Calculated properties

Ca2Cu3ZnSi4 [P-4m2] | DFT-r2SCAN | energy of formation: -0.37 eV per atom
SnPb₂Si [R3m, #160] | HISS (remark: doubtful: the cell and its end members may not have kept one structure) | energy of mixing from SnSi3 and SnPb3 in the R3m structure: 164.5 meV/atom
TiSnO4 [I-4m2] | PBE0 | highest zone-centre vibration of the computed cell: 832.1 cm⁻¹ | energy of mixing from TiO2 and SnO2 in the I41/amd structure: 41.36 meV/atom
ZrGe2O6 [P-31m] | OFR2 | calculated smallest direct gap: 3.806 eV
YSc₂GaN [P4/mmm, #123] | DFT-r2SCAN (remark: metallic, and in good metals electrons carry most of the heat) | bulk over shear modulus: 1.30 | longitudinal sound speed: 6.79 km/s | transverse sound speed: 4.18 km/s | mean sound speed: 4.61 km/s | Debye temperature: 521 K | minimum lattice thermal conductivity: 1.2 W/(m K)
HfNbCAs [P-6m2] | DFT-r2SCAN | interband ε2 (3 eV): 15 | interband ε2 (5 eV): 10
w-aluminium nitride, Al-site In (InAl) | DD-RSH-CAM | transition level above valence band (0/-2): 6.31 eV | transition level below conduction band (0/-2): 0.16 eV
SnPS3 [R-3], -3% uniaxial strain along [11-20] | r2SCAN+rVV10 (remark: doubtful: the cells may differ in a second way, such as a distortion that only some of them made, so their differences needn't come from the stated change) | energy relative to the unstrained cell: -1.108 meV/atom | uniaxial stress, positive in tension: 0.247 GPa
Mg4CuAg3Sb4 [P-43m] | DFT-r2SCAN (remark: doubtful: differences from other cells or methods may come from unequal k-meshes, smearings or other settings) | mean linear thermal expansion coefficient at 300 K: 16.91 10⁻⁶/K | mean Grüneisen parameter at 300 K: 1.901
Y3Si2C2 [I4/mmm], on the lattice of U3Si2C2 | HISS (remark: doubtful: it relaxed to a cell whose proportions differ from the given one's by over 8%) | calculated band gap: 0.00 eV
Mg₂VI₆ [C2/m, #12], 2D form, 2 layers | r2SCAN+rVV10 | mean electron mass: 1.56 electron masses
V6Ga2C [I4/mmm] | DFT-r2SCAN | density: 6.59 g/cm³
BaPd2Ga [R-3m] | PBEsol+DMFT | largest lasting moment of a d shell in the paramagnet: 0.014 μB | largest instantaneous moment of a d shell: 0.599 μB | mass enhancement of the quasiparticles: 1.006
α-WB [I41/amd] | PBEsol with spin–orbit coupling | electron phonon coupling lambda: 0.46 | three lowest branches share of lambda: 27 % | superconducting temperature: 1.1 K | superconducting temperature anisotropic: 1.2 K | superconducting temperature by McMillan's formula: 1.3 K | superconducting temperature by Allen and Dynes formula: 1.3 K [lab value: superconducting temperature = 4.3 K (by magnetic measurements)]
EuIr₄B₄ [P4₂/n, #86] | DFT-r2SCAN | unscreened plasma energy of free electrons: 2.11 eV | least unscreened plasma energy over polarisations: 1.12 eV | lowest plasmon: 19.58 eV | sunlight absorbed by an opaque piece: 51 % | daylight through a 10 nm film: 26 % | width of hyperbolic range: 0.00 eV
C₈H₂₄Ge₄MnN₂S₁₀ [I4̄, #82] | r2SCAN+rVV10 | largest spin moment within a sphere: 4.21 μB